Simulation summary

With DFT (PBEsol), we obtain for Cr3Pt13 [Amm2] (on the lattice of Cr3Ir13) an average nearest-neighbour interatomic distance of 2.604 Å and an average distance from the Pt site to its 12 nearest neighbors of 2.685 Å.
Calculations on fcc argon [Fm-3m, #225] (-0.8% (111) biaxial strain) with GLLB-SC yield a calculated lowest direct band-gap energy E_dir of 15.25 eV. In experiments on unstrained Ar (Fm-3m), the band gap is 14.2 eV (exciton series limit in absorption and reflection).
Calculations on a bilayer with BiOCl on top of HfNCl with r²SCAN+rVV10 yield an areal binding energy of 12.1 meV Å⁻² and an interlayer distance d of 3.28 Å.
With mBEEF, we obtain for WNb2Mo3 [Cmmm, #65] a N(E) within ~0.2 eV of E_F of 0.499 states/eV per atom.